First-principles data

At the r2SCAN meta-GGA level, vaesite (NiS2) shows a net magnetization of 0.00 μB/atom.
According to r2SCAN+rVV10, CsSiCl3 [R3m] has a net magnetization of 0.00 μB/atom.
According to r2SCAN+rVV10, CrSbS4 [C2/m] has a net magnetization of 0.00 μB/atom.
At the r2SCAN meta-GGA level, NaPdF6 [R-3] shows a net magnetization of 0.12 μB/atom.
According to r2SCAN meta-GGA, Pt3Zn5Sn2 [P4/mmm] has a net magnetization of 0.00 μB/atom.
According to r2SCAN meta-GGA, FeNi2Zn [Pmma] has a net magnetization of 1.03 μB/atom.
According to r2SCAN meta-GGA, ScVSb [Pnma] has a net magnetization of 0.00 μB/atom.
At the r2SCAN meta-GGA level, NaAg2EuF8 [I422] shows a net magnetization of 0.67 μB/atom.
According to r2SCAN meta-GGA, Sc5Co4Ga [P4/mmm] has a net magnetization of 0.15 μB/atom.
At the r2SCAN+U level, Na2FePdF7 [Imma] shows a net magnetization of 0.27 μB/atom.
At the r2SCAN+D3(BJ)+SOC level, WV3S8 [P-6m2] shows a net magnetization of 0.24 μB/atom.
At the r2SCAN meta-GGA level, Na2Cu2Si4O11 [P-1] shows a net magnetization of 0.00 μB/atom.
According to r2SCAN meta-GGA, Ca2CoC [I-42d] has a net magnetization of 0.00 μB/atom.
At the HSE06 hybrid DFT level, W5N6 [P63/mcm] shows a net magnetization of 0.00 μB/atom.
According to DFT (PBEsol), Pt3Ni5 [I-4m2] has a net magnetization of 0.56 μB/atom.
According to rev-vdW-DF2, S [I4mm] has a net magnetization of 0.00 μB/atom.
At the r2SCAN+rVV10 level, Bi10Te3 [R-3m] shows a net magnetization of 0.00 μB/atom.
According to r2SCAN meta-GGA, V4Rh3Pt [Pmma] has a net magnetization of 0.00 μB/atom.
At the r2SCAN meta-GGA level, ordered Mg0.5Zn2.5Ir [Amm2] shows a net magnetization of 0.00 μB/atom.
At the HSE06 hybrid DFT level, Ti(CO3)2 [Pa-3] shows a net magnetization of 0.00 μB/atom.
According to r2SCAN meta-GGA, GdRu2Si2 [I4/mmm] (remark: the magnetic order is undecided) has a net magnetization of 1.44 μB/atom. In experiments on it, the saturation moment per atom is 1.4 μB (ThCr2Si2-type tetragonal, forced ferromagnetic, single crystal, 5 K, magnetization).
According to r2SCAN meta-GGA, YCrPt6 [P4/mmm] has a net magnetization of 0.00 μB/atom.
At the r2SCAN+rVV10 level, Pu3Br7F [Cm] shows a net magnetization of 0.00 μB/atom.
At the r2SCAN meta-GGA level, BeGeB2N4 [I-4] shows a net magnetization of 0.00 μB/atom.
According to r2SCAN meta-GGA, Fe6CN [R-3] has a net magnetization of 1.80 μB/atom.
According to DFT-LDA, NaPVO4 [I-4] (on the lattice of NaBVO4) has a net magnetization of 0.43 μB/atom.
According to r2SCANh, SrSb2 [P21/m] has a net magnetization of 0.00 μB/atom.
At the r2SCAN+U level, Co2As2O7 [Cm] shows a net magnetization of 0.00 μB/atom.
At the r2SCAN meta-GGA level, HgGaAsTe [P3m1] shows a net magnetization of 0.00 μB/atom.
According to DFT-LDA, CsReCl6 [R-3m] (at 3 GPa) has a net magnetization of 0.25 μB/atom.
According to r2SCAN meta-GGA, Fe6H [P4/mmm] has a net magnetization of 2.23 μB/atom.
According to revPBE, osbornite (TiN) has a net magnetization of 0.00 μB/atom.